First-principles data

VNbCB [P3m1] | DFT-r2SCAN | density of states within about 0.2 eV of the Fermi level 0.439 states/eV per atom | mean Fermi velocity 5.529 10⁵ m/s | Drude plasma energy (mean over directions) 6.034 eV | Drude plasma energy (in the basal plane) 5.886 eV | Drude plasma energy (along c) 6.320 eV | resistivity times mean free path, ρλ (mean over directions) 7.918 10⁻¹⁶ Ω m²
Co7Ir [Fm-3m] | DFT-r2SCAN | density 10.91 g/cm³ | cohesive energy 5.01 eV/atom | states at Fermi level 0.68 per eV per atom
PdAg3 [Pm-3m] | DFT-r2SCAN | net magnetic moment 0.0 μB per atom
A15 Mo3Si [Pm-3n] | DFT (LDA) | volume 14 Å³ per atom [experimental value: volume = 14.61 Å³/atom (diffraction)]
PbGe [F-43m] | DFT-PBE | density of states within about 0.2 eV of the Fermi level 0.185 states/eV per atom | mean Fermi velocity 7.917 10⁵ m/s
hexagonal Na3Sb [P63/mmc] | DFT-PBEsol | volume 29 Å³ per atom [experimental value: volume = 29.48 Å³/atom (diffraction)]
LuGeF7 [P21] | DFT-r2SCAN | volume 13 Å³ per atom
Ni3Hf2Si4 [Cmce] | DFT-PBE | formation energy -0.7 eV per atom
AlOCl [Pmmn] | HSE06+D3 | calculated band gap 7.6 eV
ZrSc3 [P63/mmc] | DFT-PBE | density 3.89 g/cm³ | energy above competing phases 21 meV/atom | cohesive energy 4.63 eV/atom | states at Fermi level 2.03 per eV per atom
SnYP2 [P4/nmm] | DFT-r2SCAN | density 4.88 g/cm³ | cohesive energy 4.39 eV/atom | states at Fermi level 0.16 per eV per atom
AcCoO3 [Pm-3m] | DFT-r2SCAN | density 9.36 g/cm³
ZnSrGeH2 [P3m1] | DFT-r2SCAN | density 4.93 g/cm³ | cohesive energy 2.83 eV/atom
BiPbPd3S2 [R-3m] | DFT-r2SCAN | net magnetic moment 0.0 μB per atom
ThCs2Se3 [Cmcm] | DFT-r2SCAN | calculated least direct gap 2.53 eV
Cu2BaSe2 [I4/mmm] | DFT-r2SCAN | density 6.52 g/cm³ | energy above competing phases 28 meV/atom | cohesive energy 4.00 eV/atom
ZrTaC2 [P-6m2] | DFT-PBEsol | density of states within about 0.2 eV of the Fermi level 0.704 states/eV per atom | mean Fermi velocity 3.167 10⁵ m/s | Drude plasma energy (mean over directions) 4.289 eV | Drude plasma energy (in the basal plane) 4.316 eV | Drude plasma energy (along c) 4.236 eV | resistivity times mean free path, ρλ (mean over directions) 9.391 10⁻¹⁶ Ω m²
InBa2S3Br [Amm2] | DD-RSH-CAM with spin-orbit coupling | calculated excess of the least direct gap over the band gap by DD-RSH-CAM 0.01 eV
double perovskite RuCoLa2O6, double counting: fixed, kelvin: 600 | PBEsol+DMFT at 600 K with a fixed double counting, paramagnetic | paramagnet's largest lasting local moment along one axis by DMFT 2.7 μB | largest instantaneous local moment along one axis by DMFT 2.79 μB
BiNaKSbSe4 [C2] | r²SCAN+rVV10 | density 5.08 g/cm³ | energy above competing phases 51 meV/atom | cohesive energy 3.06 eV/atom
AuBe [Pm-3m] | DFT-PBE | formation energy -0.1 eV per atom
3R-CaGe2 [R-3m] | AM05 | volume 24 Å³ per atom
rock-salt NbC [Fm-3m], +3% biaxial strain in the (001) plane | MACE-MPA-0 (machine-learned potential) | energy relative to the unstrained cell 42.06 meV/atom | mean in-plane stress, positive in tension 18.12 GPa
YOHS [P21/m] | r²SCAN+rVV10 | net magnetic moment 0.0 μB per atom
PdBrCl [P21/c] | r²SCAN+rVV10 | density 5.03 g/cm³ | energy above competing phases 7 meV/atom | cohesive energy 2.96 eV/atom
FeLi2SiO4 [Pc] | r²SCAN+U | formation energy -2.5 eV per atom
Sc2GaN3 [P-3m1] | DFT (LDA) | volume 10 Å³ per atom
Y2C2I [C2/m] | r²SCAN+rVV10 | share of sunlight that a flat surface absorbs 59 % | plasmonic quality −ε1/ε2 at 633 nm 0.00 | reflectance at 633 nm 36 % | transmittance of daylight through a film 10 nm thick 58 % | contrast of the reflectance between polarisations at 633 nm 17 points | mean ε2 of the transitions between bands from 800 to 2500 nm 11.0
Fe9Ti7Si2 [R-3m] | DFT-PBE | largest atomic moment 1.58 μB | magnetisation 0.49 T | size of the spin polarisation at Fermi level 2 % | lead of parallel spins over the best other order 5 meV per magnetic atom
V2LiO4 spinel, double counting: fixed, kelvin: 600 | PBEsol+DMFT at 600 K with a fixed double counting | magnetic ions' share of the states at the poorer edge of the gap by DMFT, taken as 0 if there is no gap or a wide band sets it 0.0 %
ordered Na0.75Li0.25Br [Pm-3m] | DFT-PBEsol | mean electronic relative permittivity 3.050 | long-wavelength refractive index (mean over directions) 1.746 | birefringence (extraordinary less ordinary index) 0.000
ordered Ta0.5Nb0.5C [P-3m1] | SevenNet-0 (machine-learned potential) | formation energy -0.3 eV per atom